Simulation summary

SbCl$_5$ (No. 194), at 0.5 GPa | r2SCAN+D4 | average volume per atom: 29.8 Å³ per atom; vs expt.: SbCl5 (P63/mmc) at ambient pressure: volume = 31.50 Å³/atom (diffraction)
PuK$_3$Rb$_2$O$_6$ (No. 12) | r2SCAN+U | rubidium 4p occupation number per atom: 5.9 | Rb 4p-band center vs. VBM (occupied states): -9.43 eV | potassium 3p occupation number per atom: 6.0 | K 3p-band center vs. VBM (occupied states): -12.49 eV | plutonium 6d occupation number per atom: 1.7 | Pu 6d-band center vs. VBM (occupied states): -2.43 eV
SrMgNiGa (R3m) | DFT-r2SCAN | worst-axis resistivity scaling figure of merit ρ$_0$ × λ: 48.4 ×10⁻¹⁶ Ω m²
RhCoTiHf (No. 216) | DFT-r2SCAN | formation energy per atom: -0.58 eV atom⁻¹
Sn$_6$Au$_5$Ag (No. 12) | DFT-r2SCAN | imaginary part of the dielectric constant due to interband transitions at 3 eV: 9.7 | imaginary part of the dielectric constant due to interband transitions at 5 eV: 3.7
ZrCu$_2$Ba$_2$S$_5$ (No. 12) | DFT-r2SCAN | S 3p-band center vs. VBM (occupied states): -3.38 eV
Ca2BiGaO6 (P21/c), F on O's site, site 4e at 0.26 0.7 0.05, in equilibrium with the phases into which the crystal would decompose | r2SCAN with HSE06 band edges (remark: further charges may be stable) | formation energy E$_f$ of the defect with charge +1 for a Fermi level at the top of the valence band: -1.15 eV
Au$_4$LaGe$_2$ (No. 136) | DFT-r2SCAN | DOS(E$_F$) (with SOC): 0.39 per eV per atom
Mg$_2$P$_2$Se$_6$ (No. 148), vacant P site ($\mathrm{Va_{P}}$) | r2SCAN+rVV10 with HSE06 band edges | E$_{ZPL}$ (hole capture, initial charge 0): 1.69 eV | Franck–Condon shift for hole capture at charge 0: 0.51 eV | mean energy of the phonons coupled to hole capture by a centre of charge 0: 23 meV | lower limit on the Huang–Rhys factor for hole capture by a center of charge 0: 22.4 | crossing-point barrier for nonradiative multiphonon hole capture by the center in charge state 0: 0.68 eV | luminescence band maximum for radiative capture of a hole by the defect with charge 0: 1.18 eV
YAu3 (Pmmn) | DFT-r2SCAN | electric field gradient V$_{zz}$ at Y: -1.35 ×10²¹ V/m² | asymmetry parameter of the electric field gradient at Y: 0.86
delafossite CuYO$_2$ (No. 166) | HSE06+BSE | binding energy of the lowest zero-momentum exciton: 0.939 eV | E$_X$ (lowest bright state): 3.571 eV | 589 nm refractive index with excitonic contributions included: 2.351
Ru$_3$Nb$_2$Ge$_2$ (No. 160), hole carriers | r2SCAN + SOC (remark: The undoped crystal's own electrons and holes change the coefficient by 10 μV/K or more up to 10¹⁸ per cm³ at 300 K, up to 10¹⁹ at 600 K and up to 10²⁰ at 900 K, and the second set's often at heavier doping and lower temperature too. Those values, of which some even have their sign reversed, hang on the gap, and on giving electrons and holes the same relaxation time. HSE06 gives these bands a gap of 0.69 eV) | thermoelectric power at room temperature and a carrier density of 1e+18 cm⁻³: 455 uV/K | thermoelectric power at room temperature and a carrier density of 1e+19 cm⁻³: 326 uV/K | thermoelectric power at room temperature and a carrier density of 1e+20 cm⁻³: 164 uV/K | thermoelectric power at room temperature and a carrier density of 1e+21 cm⁻³: 54 uV/K
Y2Pd9Pt (P4/mmm) | DFT-r2SCAN | average volume per atom: 16.4 Å³ per atom
Tl$_4$Sb$_4$TeS$_7$ (No. 160) | vdW-DF-cx | ρ$_{calc}$: 6.47 g/cm³ | energy relative to the most stable decomposition products: 8 meV/atom
VAl$_2$O$_5$(011) surface (No. 63) | DFT-r2SCAN | surface energy σ: 0.96 J m-2
LuTeO$_3$Br (No. 62) | DFT-r2SCAN | Bader partial charge averaged over Lu sites: 2.24 e | Bader partial charge averaged over Te sites: 2.37 e | Bader partial charge averaged over Br sites: -0.73 e | Bader partial charge averaged over O sites: -1.29 e
CuK$_5$Sb$_2$ (No. 166), conduction electrons | HSE06 + SOC | thermoelectric power at 900 K and a carrier density of 1e+18 cm⁻³: -469 uV/K | thermoelectric power at 900 K and a carrier density of 1e+19 cm⁻³: -281 uV/K | thermoelectric power at 900 K and a carrier density of 1e+20 cm⁻³: -160 uV/K
NiSbTe3 (C2/m) | r2SCAN+rVV10 | unsigned quadrupole coupling constant (QCC) of Sb: 152 MHz | highest nuclear quadrupole resonance frequency of antimony: 43.1 MHz
InMnKF$_6$ (No. 163) | r2SCAN+U | electric field gradient V$_{zz}$ at F: 6.36 ×10²¹ V/m² | asymmetry parameter of the electric field gradient at F: 0.74
Au$_3$Pd$_3$Nb$_2$Mg$_4$ (No. 139) | PET-OMat-S (machine-learned potential) | bulk modulus B$_0$: 109 GPa
Fm-3m VN(100) on I41md NbP(001) | r2SCAN+rVV10 | closest atomic contact across the interface: 2.10 angstrom
Sr$_5$SeS$_4$ (No. 12), S self-interstitial ($\mathrm{S_{i}}$) | r2SCAN+rVV10 with HSE06 band edges | (+2/+1) thermodynamic transition level above the valence band edge: 0.23 eV | (+2/+1) thermodynamic transition level below the conduction band edge: 3.06 eV | (+1/0) thermodynamic transition level above the valence band edge: 0.28 eV | (+1/0) thermodynamic transition level below the conduction band edge: 3.01 eV | (0/-2) thermodynamic transition level above the valence band edge: 3.02 eV | (0/-2) thermodynamic transition level below the conduction band edge: 0.27 eV
monoclinic HfO$_2$, Mg-Li pair ($\mathrm{Mg_{Hf}}$–$\mathrm{Li_{i}}$) | DFT-HSE06 | E$_{bind}$ for ($\mathrm{Mg_{Hf}}$–$\mathrm{Li_{i}}$)$^{-1}$ from $\mathrm{Mg_{Hf}}^{-2}$ + $\mathrm{Li_{i}}^{+1}$ (energy cost of separating the pair): 1.24 eV
AlMn$_4$C (No. 97) | DFT-HSE06 | lowest optical-branch frequency at the BZ center (negative for an imaginary mode): 94.08 1/cm
AlNiGe (No. 216), at 16 GPa | DFT-HSE06 | theoretical bandgap energy: 0.00 eV
Ni$_5$Fe$_7$ (No. 123), double counting: fixed, bands: r2scan, kelvin: 600 | r2SCAN+DMFT at 600 K with a fixed double counting | relative DMFT spectral weight of the magnetic ions at the poorer gap edge (taken as 0 for no gap or a gap set by a wide band): 0.00 %
Sr3Zn2Al7 (R-3m) | DFT-r2SCAN | bulk modulus B$_0$: 58 GPa
LiPSe$_2$ (No. 9) | DFT-r2SCAN | density of states effective mass for electrons: 1.2 m₀ | conduction band effective density of states N$_c$ at room temperature: 3.4e+19 cm^-3 | energy separation to the next conduction band: 1.54 eV | m$_h$: 0.82 m₀ | DOS effective mass m*$_{DOS}$ (holes): 1.9 m₀ | valence-band effective DOS at room temperature: 6.5e+19 cm^-3
Cu$_2$MgSiSe$_4$(110)/AlInN$_2$(010) [wurtzite (10-10)] | r2SCAN+rVV10 | W$_{sep}$: 0.86 J m-2 | closest atomic contact across the interface: 1.87 angstrom | interface dipole: 0.14 eV
Mg$_3$N$_2$ (No. 167), conduction electrons | r2SCAN + SOC | thermoelectric power at 600 K and a carrier density of 1e+18 cm⁻³: -384 uV/K | thermoelectric power at 600 K and a carrier density of 1e+19 cm⁻³: -196 uV/K | thermoelectric power at 600 K and a carrier density of 1e+20 cm⁻³: -63 uV/K
MgEuK$_2$Sb$_2$ (No. 26) | r2SCAN+rVV10 | density of states effective mass for electrons: 0.39 m₀ | conduction band effective density of states N$_c$ at room temperature: 6.2e+18 cm^-3 | splitting between the lowest CB and the next like-spin CB: 0.45 eV | exchange splitting between the conduction band minima of the two spin channels: 0.06 eV | m$_h$: 4.5 m₀ | DOS effective mass m*$_{DOS}$ (holes): 3.6 m₀
Ta6B4C5 (C2/m), no spin | DFT-r2SCAN | formation energy per atom: -0.55 eV atom⁻¹